Computed values

Compound  Symmetry  System  Method  Result  measured
Li2B10H10  P6422  -  r2SCAN meta-GGA  calculated smallest valence-to-conduction band separation at the same k-point 5.34 eV  -
LiAgAl  P3m1  -  r2SCAN meta-GGA  CIE L* 78; CIE a* 3; color parameter b* -7; C* 7  -
Ni₄Co₂PdSe₁₂  C2/m  -  r²SCAN+rVV10  mean Bader charge on nickel atoms 0.46 e; mean Bader charge on cobalt atoms 0.54 e; mean Bader charge on palladium atoms 0.11 e; mean Bader charge on selenium atoms -0.25 e  -
bismuth metasilicate  Cmc2₁  -  r2SCAN meta-GGA  pressure coefficient of the band gap dE_g/dP 16.8 meV/GPa; calculated ∂E_g/∂(ln V) -1.26 eV; calculated dE_g^dir/d ln V -1.26 eV; bulk modulus 74.8 GPa  Bi2SiO5 (monoclinic ferroelectric, Cc): bulk modulus 69 GPa (300 K, high-pressure synchrotron powder XRD)
CaZn₂  Fd-3m  -  r2SCAN meta-GGA  average Bader volume per Ca atom 14.6 Å³; average Bader volume per Zn atom 22.1 Å³  -
Fm-3m NaCl(110) on C2/m Ga2O3(100)  -  -  r²SCAN+rVV10 with HSE06 band edges  valence-band offset (NaCl minus Ga₂O₃) -0.340 eV; conduction-band offset (NaCl minus Ga₂O₃) 2.18 eV  -
NiPt  P2/m  -  r2SCAN meta-GGA  elastic stiffness constant C46 24.8 GPa  -
Sc₂WNi₉  P4/mmm  -  r2SCAN meta-GGA  real part of the dielectric function at 633 nm 8.4; imaginary part of the dielectric function at 633 nm 38  -
YCu₂In  P6₃/mmc  -  r2SCAN meta-GGA  unscreened plasma frequency 4.67 eV; Fermi velocity v_F (rms) 5.06 ×10⁵ m/s; λ × ρ_0 12.6 ×10⁻¹⁶ Ω m²; minimum plasma frequency 4.30 eV; maximum Drude plasma frequency 4.85 eV; ρλ along the most favorable axis 12.2 ×10⁻¹⁶ Ω m²  -
actinium(III) iodide  P6₃/m  -  r²SCAN+rVV10  in-plane (ab) electron effective mass 0.75 m0; effective electron mass in the c direction 0.59 m0  -
LiMgAsO₄  Pnma  -  r2SCAN meta-GGA  avg. on-site spring constant k of Li 47 N/m; avg. on-site spring constant k of Mg 156 N/m; avg. on-site spring constant k of As 824 N/m; avg. on-site spring constant k of O 270 N/m  -
YSnF₇  P2₁/c  conduction electrons  r²SCAN with spin–orbit coupling  maximum PF/τ at 300 K 3.5 ×10¹⁰ W/(m K² s); maximum PF/τ at 600 K 9.6 ×10¹⁰ W/(m K² s); maximum PF/τ at 900 K 14 ×10¹⁰ W/(m K² s)  -
Zn₂Cr₃O₈  P-1  -  r²SCAN+U  elastic stiffness constant C44 29.3 GPa; elastic stiffness constant C55 31.5 GPa; elastic stiffness constant C66 97.3 GPa; elastic stiffness constant C14 -3.7 GPa; elastic stiffness constant C15 2.8 GPa; elastic stiffness constant C16 -9.3 GPa  -
Pb5Sn2Se7  Immm  Immm order with 29% unlike pairs  GGA-PBEsol  atomic volume 27.8 Å³/atom  -
Ba3SrNb2O9  P63/m  -  r2SCAN meta-GGA  position of the strongest infrared absorption band 640 cm-1; absolute infrared intensity of the most intense band 4950 km/mol; total infrared absorption intensity 13265 km/mol; highest longitudinal-optic (LO) polar mode frequency 786 cm-1  -
Zr4NiSi  I422  -  r2SCAN meta-GGA  CIE L* 77; CIE a* 3; color parameter b* -1; C* 3  -